{"compound": "Ga2AlP2As", "space_group": "Cm", "method": "PET-OMat-S+D3(BJ) (machine-learned potential)", "lowest Γ-point phonon frequency excluding acoustic modes (imaginary reported as negative) [cm^-1]": 83.91, "lattice thermal conductivity (κ_xx + κ_yy + κ_zz)/3 at 300 K [W/mK]": 29.79, "directionally averaged lattice thermal conductivity at 300 K without isotope scattering [W/mK]": 30.42}
{"compound": "ScInN2", "space_group": "R-3m", "method": "optB86b-vdW", "lowest Γ-point phonon frequency excluding acoustic modes (imaginary reported as negative) [cm^-1]": 134.0}
{"compound": "Ti2NBr", "space_group": "P-6m2", "system": "biaxially strained by -1% in the (0001) plane", "method": "PBE", "lowest Γ-point phonon frequency excluding acoustic modes (imaginary reported as negative) [cm^-1]": 144.7}
{"compound": "NaNGeO", "space_group": "R3m", "method": "LDA", "lowest Γ-point phonon frequency excluding acoustic modes (imaginary reported as negative) [cm^-1]": 72.43}
{"compound": "AuIn2", "space_group": "Fm-3m", "system": "+3% biaxial strain in (111), no Poisson relaxation", "method": "PBEsol", "lowest Γ-point phonon frequency excluding acoustic modes (imaginary reported as negative) [cm^-1]": 99.28, "ρ_ph(300 K) in the ab plane [μΩ-cm]": 8.736, "phonon-limited resistivity along the c axis at 300 K [μΩ-cm]": 8.671, "EPC constant λ": 0.416, "mean free path of electrons at 300 K [nm]": 14.04, "measured": "unstrained AuIn2 (Fm-3m): resistivity 6.3 μΩ cm (273 K), resistivity 8 μΩ cm (295 K, quoted from Jan et al.)"}
{"compound": "Cs2NaSbCl6 double perovskite", "method": "PBEsol", "lowest Γ-point phonon frequency excluding acoustic modes (imaginary reported as negative) [cm^-1]": -27.28, "average electronic part of the relative permittivity": 3.243, "n_∞ (orientational average)": 1.801, "birefringence n_∥ − n_⊥ relative to the optic axis": 0.000}
{"compound": "α-titanium", "system": "under 15 GPa pressure", "method": "LDA", "lowest Γ-point phonon frequency excluding acoustic modes (imaginary reported as negative) [cm^-1]": 87.73}
{"compound": "InAlP2", "space_group": "P3m1", "method": "PBEsol", "lowest Γ-point phonon frequency excluding acoustic modes (imaginary reported as negative) [cm^-1]": 71.85, "lattice thermal conductivity (κ_xx + κ_yy + κ_zz)/3 at 300 K [W/mK]": 35.81, "in-plane (⊥ c) lattice thermal conductivity at 300 K [W/mK]": 40.50, "c-axis phonon thermal conductivity κ_ph at T = 300 K [W/mK]": 26.42, "directionally averaged lattice thermal conductivity at 300 K without isotope scattering [W/mK]": 35.92}